DFT results

At the HSE06 level, C18H20Cu2I2N2O4S2 (space group P-1) shows a calculated band gap of 1.25 eV. According to PBEsol, P4SiSe8 (space group F-43m) (lattice fixed to that of V4SiSe8) has a calculated band gap of 0.00 eV. At the r2SCAN level, ScAu2Al2 (space group I4/mmm) shows a calculated band gap of 0.00 eV. At the HSE06 level, MgHg3SSe2Te (space group Cm) (+2.4% biaxial strain in the (100) plane, other dimensions held) shows a calculated band gap of 0.64 eV. According to HSEsol, Mg8Cd8Sn16P31N (space group P1) has a calculated band gap of 1.45 eV. According to PBEsol, the Ca3Ag2F8 (1 0 0) surface (space group P2/m) (6.7 Å slab) has a calculated band gap of 2.14 eV. According to HSE06, lanthanum oxide bromide (space group P4/nmm) has a calculated band gap of 5.23 eV. Experiment gives it an optical gap of 5.35 eV (powder, diffuse reflectance edge). According to HSE06, Mg3InN3 (space group R3m) has a calculated band gap of 1.81 eV. At the r2SCANh level, sanbornite (barium disilicate) shows a calculated band gap of 6.38 eV. According to HSE06, ZrIrPtNi (space group Pmmm) has a calculated band gap of 0.00 eV. According to r2SCAN+rVV10, Ag2TeO2 (space group P21) has a calculated band gap of 0.00 eV. According to HSE06, Cs2CoF6 (space group Fm-3m) has a calculated band gap of 2.14 eV.